{"formula": "Rb2SrSn2Te4", "sg": "C2/m", "xc": "r2SCAN+rVV10", "volume [Å³ per atom]": 37.8}
{"formula": "spinel cobalt chromite", "sg": "#227", "xc": "BLYP", "energy of formation [eV per atom]": -1.82, "lab value": "formation enthalpy -1430 kJ/mol, or -2.12 eV/atom (298 K, thermochemical tables)"}
{"formula": "LiTiVC₁₄S₄ (001) surface", "sg": "#1", "xc": "r²SCAN", "surface energy [J/m²]": 0.05}
{"formula": "Nb₂Se₃ (101̄)/cubic CdSe (110) interface", "xc": "r2SCAN+rVV10 with HSE06 band edges", "remark": "this method failed a lab check: a barrier's change between two metals on one substrate", "electron barrier [eV]": 0.199, "hole barrier [eV]": 1.19}
{"formula": "V₅Ru₃", "sg": "#65", "xc": "r²SCAN", "log moment slope with log volume": 24.3, "hydrostatic bulk modulus [GPa]": 238}
{"formula": "Cd₂HgSeTe₂", "sg": "#156", "xc": "r²SCAN", "lowest optical phonon at the zone centre (negative if imaginary) [cm⁻¹]": 20.93, "mean lattice thermal conductivity at 300 K [W/(m K)]": 1.609, "lattice thermal conductivity across the c axis at 300 K [W/(m K)]": 1.670, "lattice thermal conductivity along the c axis at 300 K [W/(m K)]": 1.488, "mean lattice thermal conductivity at 300 K with a single isotope of each element [W/(m K)]": 1.617}
{"formula": "TiVS₄", "sg": "#12", "xc": "r2SCAN+rVV10", "plasma frequency [eV]": 1.94, "rms Fermi velocity [×10⁵ m/s]": 3.01, "resistivity times mean free path [×10⁻¹⁶ Ω m²]": 43.2, "lowest plasma frequency [eV]": 0.65, "highest plasma frequency [eV]": 2.59, "resistivity times mean free path along best axis [×10⁻¹⁶ Ω m²]": 23.5}
{"formula": "La3CuGe2", "sg": "Pnma", "xc": "r²SCAN", "electrons per atom (filled shells, La 5d)": 2.1, "band centre from the Fermi level (filled shells, La 5d) [eV]": -1.78, "electrons per atom (filled shells, La 4f)": 0.1, "band centre from the Fermi level (filled shells, La 4f) [eV]": -1.37, "electrons per atom (filled shells, Cu 3d)": 9.7, "band centre from the Fermi level (filled shells, Cu 3d) [eV]": -3.35}
{"formula": "TiTaNi4", "sg": "P4/mmm", "xc": "r²SCAN", "field gradient Vzz (Ti) [×10²¹ V/m²]": 1.05, "field gradient's asymmetry (Ti)": 0.00, "quadrupole coupling size (Ti) [MHz]": 6.29, "highest NQR line (Ti) [MHz]": 1.35, "field gradient Vzz (Ta) [×10²¹ V/m²]": 5.76, "field gradient's asymmetry (Ta)": 0.00}
{"formula": "Rb2AsF5", "sg": "Cmcm", "xc": "r2SCAN with spin–orbit coupling", "valence spin splitting [meV]": 0.00, "valence spin splitting coefficient α [eV Å]": 0.00, "conduction spin splitting [meV]": 0.00, "conduction spin splitting coefficient α [eV Å]": 0.00}
{"formula": "CuGa₅Se₈", "sg": "#111", "case": "T/K = 300", "xc": "r²SCAN", "lattice thermal conductivity (a) [W/(m K)]": 7.3, "lattice thermal conductivity (b) [W/(m K)]": 7.3, "lattice thermal conductivity (c) [W/(m K)]": 4.8}
{"formula": "BeGaAlSe4", "sg": "I-4", "case": "at 300 K", "xc": "r²SCAN", "lattice thermal conductivity (a) [W/(m K)]": 13, "lattice thermal conductivity (b) [W/(m K)]": 13, "lattice thermal conductivity (c) [W/(m K)]": 13}
{"formula": "EuZnGe", "sg": "P63/mmc", "case": "(10-10) surface, ending in ZnGe over ZnGe", "xc": "r²SCAN", "work function [eV]": 4.48}
{"formula": "Cs₂NbCl₂F₄", "sg": "#12", "xc": "r2SCAN+rVV10 shifted to the HSE06 gap", "calculated onset above band gap [eV]": 0.09, "onset of direct absorption at 10 per μm [eV]": 6.00, "direct absorption at 589 nm [per μm]": 0.00, "efficiency of an ideal solar cell 0.5 μm thick by direct absorption [%]": 3.4}
{"formula": "LaSi–CdSe (0001) interface", "xc": "r2SCAN with HSE06 band edges", "remark": "this method failed a lab check: a barrier's change between two contacts on one III–V crystal; this method failed a lab check: a barrier's change between two nitrides or other such compounds on Si or Ge", "electron barrier [eV]": -0.27, "hole barrier [eV]": 1.69}
{"formula": "YRhGa", "sg": "#62", "xc": "r²SCAN", "states at the Fermi level per eV per atom of its element (Y 4d)": 0.73, "states at the Fermi level per eV per atom of its element (Rh 4d)": 0.41, "states at the Fermi level per eV per atom of its element (Ga 4s)": 0.023, "states at the Fermi level per eV per atom of its element (Ga 4p)": 0.70}
{"formula": "NiSiO4", "sg": "Cm", "xc": "r2SCAN+U", "calculated band gap [eV]": 0.25}
{"formula": "VFeCoSi", "sg": "#216", "xc": "r²SCAN", "magnetisation [T]": 0.52, "spin polarisation at Fermi level [%]": 89, "lab value": "VFeCoSi (alloy, Fm-3m): saturation moment per atom 0.525 μB (film, 10 K, saturation magnetisation)"}
{"formula": "PbBi₆Te₁₀", "sg": "#166", "xc": "r2SCAN+rVV10", "volume [Å³ per atom]": 35.0, "lab value": "volume 33.75 Å³/atom (diffraction)"}
{"formula": "BaIr2Sn4", "sg": "Pnma", "xc": "r²SCAN", "mean Bader basin volume (Ba) [Å³]": 23.2, "mean Bader basin volume (Ir) [Å³]": 25.0, "mean Bader basin volume (Sn) [Å³]": 21.4}
{"formula": "ordered CdTe₀.₇₅Se₀.₂₅", "sg": "#215", "xc": "r²SCAN", "Frohlich mass (hole) [m_e]": 0.57, "Frohlich mass (electron) [m_e]": 0.091}
{"formula": "Gd6GeTe3Se2", "sg": "C2/m", "xc": "PBEsol", "remark": "not the ground state", "mean distance from the Gd site to its 6 nearest neighbours [Å]": 2.993}
{"formula": "Fr₂K₂OI₂", "sg": "#139", "xc": "r2SCAN+rVV10", "quadrupole coupling size (I) [MHz]": 22.1, "highest NQR line (I) [MHz]": 6.62}
{"formula": "hafnium trisulfide", "sg": "#63", "xc": "r2SCAN+D3(BJ)", "mean electron mass [electron masses]": 0.63}